When spinel HgCr2S4 is calculated with r²SCAN, the largest atomic moment is 2.80 μB, the magnetisation is 0.51 T and the lead of parallel spins over the best other order is 12 meV per magnetic atom. In the lab, it shows an ordered moment of 2.71 μB (for Cr, 4.2 K) and a saturation moment per atom of 0.757 μB (spinel, 4 K).
We ran r2SCAN+U on triclinic NaLa3V4O12 [P1, #1] and found that its largest atomic moment is 1.36 μB, its magnetisation is 0.00 T and its lead of parallel spins over the best other order is -3 meV per magnetic atom.
When cubic K2MnCl6 [Fm-3m, #225] is calculated with r2SCAN+U, the largest atomic moment is 3.16 μB, the magnetisation is 0.00 T and the lead of parallel spins over the best other order is -4 meV per magnetic atom.
We ran r²SCAN on cubic double perovskite Ba2DyMoO6 (remark: 4f moments left out) and found that its largest atomic moment is 0.53 μB, its magnetisation is 0.08 T, its size of the spin polarisation at Fermi level is 100 % and its lead of parallel spins over the best other order is 18 meV per magnetic atom.
We ran r2SCAN+U+rVV10 on triclinic Mo2Cl9 [P1, #1] and found that its largest atomic moment is 1.24 μB and its magnetisation is 0.00 T.
We ran GGA-PBE on orthorhombic CuCrO4 [Cmcm, #63] and found that its largest atomic moment is 0.56 μB, its magnetisation is 0.00 T and its lead of parallel spins over the best other order is -27 meV per magnetic atom.
We ran r2SCAN+rVV10 on Mn2CoH5Se [I4mm] and found that its largest atomic moment is 3.74 μB, its magnetisation is 0.00 T and its lead of parallel spins over the best other order is -164.6 meV per magnetic atom.
We ran r²SCAN on NaMnF4 [P21/c] and found that its largest atomic moment is 3.19 μB, its magnetisation is 0.00 T and its lead of parallel spins over the best other order is -1.5 meV per magnetic atom. Experimentally, it has an ordered moment of 3.52 μB (for Mn, 4 K, neutron powder diffraction).